According to r2SCAN meta-GGA, Na2ScPaSe4 (P2/m) has a density of states at the Fermi level with spin-orbit coupling of 0.44 per eV per atom. At the r2SCAN meta-GGA level, LaScPt2Cu (I-4m2) shows a plasma frequency of 3.79 eV, a r.m.s. Fermi speed of 4.96 ×10⁵ m/s, a product of resistivity and mean free path of 17.6 ×10⁻¹⁶ Ω m², an ω_p,min of 3.70 eV, a maximum plasma frequency of 3.97 eV and a ρ_0λ along the best axis of 15.7 ×10⁻¹⁶ Ω m². At the optB86b-vdW level, ilmenite CdTiO3 (R-3) shows a V/N of 11.9 Å^3/atom. In experiments on it, the volume is 11.85 Å³/atom (diffraction). At the r2SCAN meta-GGA level, RhPt3B2 (C2/m) shows a density of states at the Fermi level with spin-orbit coupling of 0.33 per eV per atom and an E_coh with spin-orbit coupling of 5.79 eV/atom. According to r2SCAN meta-GGA, the (0001) surface of TmMgGa (P-62m) (ending in Mg3Ga2 over Tm3Ga) has a work function Φ of 3.74 eV. According to HSE06+D3, ilmenite-type CaSnO3 has a magnetic moment of 0.00 μ_B/atom. According to r2SCAN meta-GGA, the (111) surface of Co2MnSn (Fm-3m) (ending in half a plane of Mn over Co) has a mean of the two principal surface stresses (tension positive) of -0.7 N/m. According to r2SCAN meta-GGA, Sr2Pt4AuIn3 (P-4m2) has a V/N of 22.4 Å^3/atom.